According to r²SCAN, CaBiS2Cl [C2/m] has a unit-cell edge length a of 13.34 Å, a b-axis lattice constant of 4.011 Å, a lattice parameter c of 9.998 Å, a theoretical density of 4.331 g/cm3, a mean NN distance of 2.676 Å and a cell angle beta (conventional cell) of 92.05 °.

At the HSE06 level, tetragonal LaVO4 (+2.25% biaxial strain in the (001) plane) shows a unit-cell edge length a of 7.628 Å, a lattice parameter c of 6.450 Å, a theoretical density of 4.492 g/cm3, a mean NN distance of 1.842 Å, a shortest bond length from La to its first coordination sphere of 2.518 Å and a longest La bond length in the first coordination shell of 2.549 Å. In experiments on unstrained LaVO4 (I41/amd), a = 7.458, c = 6.542 Å (X-ray diffraction).

At the r²SCAN level, a cadmium substitutional on indium (Cd_In) (6-fold site) in SrIn5 intermetallic [F-43m] (1 in 20) shows a unit-cell edge length a of 8.816 Å and a per-atom volume change ΔV/V0 of -0.210 %.

At the LAK level, CsSmCdSe3 [Cmcm] shows a unit-cell edge length a of 4.404 Å, a b-axis lattice constant of 16.136 Å and a lattice parameter c of 11.468 Å. Experiment gives it a = 4.3, b = 15.779, c = 11.201 Å (153 K, diffraction, on the paper's own axes).

At the HSE06 level, Ga3AlSiO8 [Cm] shows a unit-cell edge length a of 12.15 Å, a b-axis lattice constant of 2.912 Å and a lattice parameter c of 9.240 Å.

At the r²SCAN level, a cadmium substitutional on gallium (Cd_Ga) in Ba5Ga2Al3Sn intermetallic [P-6m2] (25% Cd) shows a unit-cell edge length a of 6.070 Å, a lattice parameter c of 11.12 Å, a mean dopant-site bond length (CN = 3) of 2.785 Å and a per-atom volume change ΔV/V0 of 1.998 %.

At the revTPSS level, CePt2 [Fd-3m] shows a unit-cell edge length a of 7.670 Å. Measurements on it find a = 7.73 Å (MgCu2 type (C15), X-ray diffraction).

At the GGA-PBEsol level, a bromine substitutional on sulfur (Br_S) in Np4SO3 [Pm-3m] (1 in 4) shows a unit-cell edge length a of 4.985 Å, a mean dopant-site bond length (CN = 6) of 2.546 Å and a per-atom volume change ΔV/V0 of 1.501 %.